First-principles data

crystal & space group & case & lab value & theory & remark & result \\
\hline
K$_{6}$OBr$_{4}$ & R$\bar{3}$c & - & - & HSE06@PBE & - & calculated electronic band gap 3.2 eV \\
wurtzite AgBr & - & - & AgBr (rock-salt, Fm-3m): static permittivity = 13.1 (at 1 MHz) & GGA-PBEsol & doubtful & static dielectric constant κ 7 \\
Ta2IrCu & I4/mmm & - & - & GGA-PBEsol & without LO-TO splitting & maximum zone-center phonon frequency (no LO-TO splitting) 212 cm-1 \\
V2CrP3 & P6322 & - & - & GGA-PBEsol & - & calculated electronic band gap 0.0 eV \\
ordered In$_{0.5}$Ga$_{0.5}$As & P3m1 & - & - & PET-OMat-S (machine-learned potential) & - & V/N 27 A^3/atom \\
rock-salt SnSb & - & - & volume = 28.79 Å³/atom (diffraction) & GGA-PBEsol & - & V/N 28 A^3/atom \\
Y$_{2}$NiN$_{2}$ & I4/mmm & - & - & r²SCAN & - & rigidity modulus 91.2 GPa; Young's modulus of elasticity 228 GPa \\
Be & P6$_{3}$/mmc & +2.4% uniaxial strain parallel to [0001] & - & optB88-vdW & - & ρλ along the c-axis 28.20 10⁻¹⁶ Ω m²; uniaxial stress (tension positive) 8.437 GPa \\